Calculated properties

monoclinic KTaOI4 in C2, monoclinic; DFT-HSE06; calculated E_g^dir 1.70 eV; calculated E_g^SOC 1.59 eV; calculated direct band gap with SOC 1.59 eV
Pd20Te7 in R-3; DFT-r2SCAN; bulk modulus B_0 124 GPa
tetragonal Fe3Co4 intermetallic in I4/mmm, tetragonal, (110) slab; DFT-r2SCAN; electron work function 4.92 eV
SrSnS2 in Cm, holes; HSE06 + spin-orbit coupling; largest ratio of power factor to scattering time at room temperature with a thermopower of at least 100 μV/K in magnitude 3.5 ×10¹⁰ W/(m K² s); largest ratio of power factor to scattering time at 600 K with a thermopower of at least 100 μV/K in magnitude 11 ×10¹⁰ W/(m K² s); largest ratio of power factor to scattering time at 900 K with a thermopower of at least 100 μV/K in magnitude 39 ×10¹⁰ W/(m K² s)
rhombohedral Y2Co3Ge (yttrium cobalt germanide) in R-3m, rhombohedral; DFT-r2SCAN; net magnetization 0.62 μB per atom
Cs2YUSe4 in P2/m; r2SCAN+rVV10; energy above the convex hull 5 meV/atom; cohesive energy 4.67 eV/atom; density 5.71 g/cm^3; formation energy with SOC -1.816 eV/atom
V3CP in Cmcm; optB88-vdW; mean density of states in a window of roughly ±0.2 eV centred on E_F 0.758 states/eV per atom
monoclinic CuTiF6 (copper titanium fluoride) in C2/c, monoclinic; DFT-r2SCAN; net magnetization 0.00 μB per atom
hexagonal Zr6Bi2As (zirconium bismuth arsenide) in P-62m, hexagonal; DFT-r2SCAN; density of states at the Fermi energy including spin-orbit interaction 0.73 per eV per atom
melt-quenched amorphous Si42.86N57.14, Y incorporated on the Si site, site-to-site average; DFT-HSE06 (remark: this method missed its lab check in oxides; a learned potential made the glass; only 3 of 6 sites gave a value); vertical CTL (0 → -1) vs. VBM 1.81 eV; E_c − E_vert(0→-1) 2.42 eV
monoclinic Bi10Mo3O24 (bismuth molybdenum oxide) in C2, monoclinic, Sn incorporated on the Bi sublattice, Wyckoff position 4c at (0.24, 0.48, 0.81); r2SCAN with HSE06 band edges; luminescence band width at room temperature for capture of an electron by the defect with charge 0 0.63 eV
Ta3Nb4W in P4/mmm; DFT-r2SCAN; absorptive part of the interband relative permittivity at 0.5 eV 33; absorptive part of the interband relative permittivity at 0.75 eV 11; absorptive part of the interband relative permittivity at 1 eV 7.3; absorptive part of the interband relative permittivity at 1.25 eV 7.6; absorptive part of the interband relative permittivity at 1.5 eV 10; absorptive part of the interband relative permittivity at 2 eV 15
orthorhombic Zr2CuP (zirconium copper phosphide) in Amm2, orthorhombic; DFT-r2SCAN (remark: metallic, and in good metals electrons carry most of the heat); electronic thermal conductivity κ_e at room temperature estimated using the Wiedemann-Franz law 26 W m-1 K-1; B/G 1.69; speed of sound (longitudinal) 6.37 km/s; sound velocity v_T (shear mode) 3.66 km/s; average sound velocity 4.07 km/s; Debye temperature (Θ_D) 470 K; theoretical minimum κ_L 1.1 W m-1 K-1
Fd-3m TiW(110) [bcc (110)] on F-43m ZnSe(110); r2SCAN+rVV10 with HSE06 band edges (remark: this method failed a lab check: a barrier's change between two metals on one substrate); φ_Bn 0.34 eV; φ_Bp 2.01 eV
Heusler Rh2CuSn; DFT-r2SCAN; avg. on-site spring constant k of Rh 154 N/m; avg. on-site spring constant k of Cu 110 N/m; avg. on-site spring constant k of Sn 204 N/m
tetragonal HfTiNbZn intermetallic in P4mm, tetragonal; DFT-r2SCAN; relative change in magnetic moment per unit volumetric strain, (dM/M)/(dV/V) 7.88; B 109 GPa
tetragonal Na2SrNpF8 (sodium strontium neptunium fluoride) in I-4m2, tetragonal; r2SCAN+U; mean atoms-in-molecules (AIM) charge on Na 0.92 e; mean atoms-in-molecules (AIM) charge on Sr 1.72 e; mean atoms-in-molecules (AIM) charge on Np 2.83 e; mean atoms-in-molecules (AIM) charge on F -0.80 e
orthorhombic Ca2Rh3Bi4 intermetallic in Fmmm, orthorhombic; DFT-r2SCAN; intraband plasma frequency 2.01 eV; root mean square (RMS) electron velocity on the Fermi surface 3.19 ×10⁵ m/s; ρ_0λ product 42.2 ×10⁻¹⁶ Ω m²; minimum plasma energy ħω_p 1.45 eV; max. plasma freq. 2.46 eV; electrical resistivity times electron mean free path (ρ·λ) for transport along the best axis 27.6 ×10⁻¹⁶ Ω m²
tetragonal HfZr2Pd4Sb4 (hafnium zirconium palladium antimonide) in I-42m, tetragonal, at a temperature of 600 K; DFT-r2SCAN; 50% thermal conductivity accumulation frequency 41 cm-1; 90% thermal conductivity accumulation frequency 98 cm-1
Y2MgSe3 in I4/mmm; DFT-r2SCAN; unscreened Drude ħω_p 3.69 eV; smallest principal Drude plasma energy ħω_p 0.83 eV; lowest plasmon energy 2.44 eV; width of the transparent region above the plasmon frequency 0.79 eV; fraction of incident sunlight absorbed by an opaque specimen 54 %; visible light transmission (VLT) through a 10 nm film 67 %
tetragonal YScAu4 intermetallic in P4/mmm, tetragonal; DFT-r2SCAN; mean imaginary dielectric constant ε₂ due to interband transitions at wavelengths of 800 to 2500 nm 11
Cs2P3(001) (Fmmm) covered by ZnWO4(010) (P2/c); r2SCAN+rVV10; interfacial work of separation 0.293 J m-2; shortest interfacial contact distance 3.29 angstrom; interface dipole 2.74 eV
triclinic C7H5NO5 in P-1, triclinic; r2SCAN+rVV10; B/G 2.31; speed of sound (longitudinal) 4.06 km/s; sound velocity v_T (shear mode) 2.13 km/s; average sound velocity 2.38 km/s; Debye temperature (Θ_D) 335 K; theoretical minimum κ_L 1.0 W m-1 K-1
trigonal Ca3Mg2Cu2P4 (calcium magnesium copper phosphide) in P-3m1, trigonal; DFT-r2SCAN; Cu–P nearest-neighbor distance 2.37 angstrom; Mg–P nearest-neighbor distance 2.50 angstrom; Ca–P nearest-neighbor distance 2.97 angstrom
trigonal KNaTcBr6 (potassium sodium technetium bromide) in P-31c, trigonal; r2SCAN+rVV10; mean atoms-in-molecules (AIM) charge on K 0.85 e; mean atoms-in-molecules (AIM) charge on Na 0.87 e; mean atoms-in-molecules (AIM) charge on Tc 1.46 e; mean atoms-in-molecules (AIM) charge on Br -0.53 e
rhombohedral La3YIr8 intermetallic in R3m, rhombohedral; DFT-r2SCAN; density of states at the Fermi energy including spin-orbit interaction 0.59 per eV per atom; SOC-corrected cohesive energy 6.35 eV/atom
alpha-Cs3Sb2Cl9 in P321, on the r2SCAN+rVV10 structure; G0W0 from r2SCAN, plus r2SCAN's shift by spin-orbit coupling; calculated energy gap 3.64 eV; vs expt.: optical gap = 2.86 eV (single crystal, 295 K, UV-vis absorption edge)
α-quartz GeO2, S incorporated on the O sublattice; DFT-r2SCAN (remark: the host may rearrange around S_O(+2)); charge-state transition level (+2/+1) referenced to the VBM 0.24 eV
monoclinic Cu3O4 (copper oxide) in P21/c, monoclinic; DFT-r2SCAN; density 5.96 g/cm^3; E_hull (compound itself excluded from the hull) -4 meV/atom; cohesive energy 3.96 eV/atom; density of states at the Fermi energy 0.35 per eV per atom
CuAuGe in P4/nmm; the RPA on formation and cohesion (on r2SCAN's orbitals); ACFDT-RPA formation energy 0.09 eV/atom; cohesive energy in the random-phase approximation 3.38 eV/atom
gahnite (ZnAl2O4), uniaxial [110] strain of -0.75%; TPSSh; calculated energy gap 5.19 eV
Ni3P(110) (I-4) contact to Cu2ZnGeS4(110) (I-42m); r2SCAN+rVV10 with HSE06 band edges (remark: this method failed a lab check: a barrier's change between two metals on one substrate); φ_Bn 0.37 eV; φ_Bp 1.29 eV